Calculated properties

| formula | space group | system | measured | method | remark | result |
|---|---|---|---|---|---|---|
| Pd3Yb | #221 | - | - | r2SCAN | - | field gradient Vzz (Yb) 0.00 ×10²¹ V/m²; field gradient Vzz (Pd) -8.63 ×10²¹ V/m²; field gradient's asymmetry (Pd) 0.00; quadrupole coupling size (Pd) 138 MHz; highest NQR line (Pd) 41.3 MHz |
| Na3O3Sb | #217 | - | - | HSE06 | - | calculated least direct gap 4.12 eV; calculated band gap with spin-orbit coupling 4.03 eV; calculated least direct gap with spin-orbit coupling 4.07 eV |
| Ca3In2Mg3(10-10) slab | #189 | 13.9 Å thick film | - | r2SCAN | - | calculated band gap 0.00 eV |
| Pd2Sc3Y | #26 | - | - | r2SCAN | - | field gradient Vzz (Y) 1.04 ×10²¹ V/m²; field gradient's asymmetry (Y) 0.21 |
| LaGe (lanthanum monogermanide) | #63 | - | - | r2SCAN | - | thermal expansion at 300 K (a) -7.1 ppm/K; thermal expansion at 300 K (b) 37.0 ppm/K; thermal expansion at 300 K (c) 12.2 ppm/K |
| CuGa2Mg | #160 | - | - | r2SCAN | - | field gradient Vzz (Mg) -0.98 ×10²¹ V/m²; field gradient's asymmetry (Mg) 0.00; quadrupole coupling size (Mg) 4.70 MHz; highest NQR line (Mg) 1.41 MHz; field gradient Vzz (Cu) 1.70 ×10²¹ V/m²; field gradient's asymmetry (Cu) 0.00 |
| As2Nb3P2Ta | #5 | S substituting for As (site 2 of 2), 1 of 8 replaced | - | HSE06 | doubtful: it includes the strain energy of another functional's geometry | substitution energy -0.64 eV |
| Na3BP2 | P21/c | - | volume 23.12 Å³/atom (diffraction) | r2SCAN | - | volume 22.8 Å³ per atom |
| Ge7Si9 | #1 | negative charge carriers (e⁻) | - | r2SCAN with spin–orbit coupling | The undoped crystal's own electrons and holes change the coefficient by 10 μV/K or more up to 10¹⁸ per cm³ at 600 K and up to 10¹⁹ at 900 K, and the second set's often at heavier doping and lower temperature too. Those values hang on the gap, and on giving electrons and holes the same relaxation time. r2SCAN usually makes a gap too narrow. HSE06 gives these bands a gap of 1.00 eV | Seebeck coefficient at 600 K (doping 1e+18 per cm³) -592 μV/K; Seebeck coefficient at 600 K (doping 1e+19 per cm³) -407 μV/K; Seebeck coefficient at 600 K (doping 1e+20 per cm³) -216 μV/K; Seebeck coefficient at 600 K (doping 1e+21 per cm³) -74 μV/K |
| CoHfNiZr | #216 | - | - | r2SCAN | - | plasma frequency 4.33 eV; rms Fermi velocity 3.89 ×10⁵ m/s; resistivity times mean free path 10.7 ×10⁻¹⁶ Ω m²; spin polarisation of current 7 % |
| sodalite-type Al6Ca4O12S | #217 | calculated at 600 K | - | r2SCAN | - | frequency below which heat is carried (90%) 367 cm-1 |
| CrNNb | #129 | - | - | MACE-MPA-0 (machine-learned potential) | - | lowest optical phonon at the zone centre (negative if imaginary) 116.6 cm⁻¹ |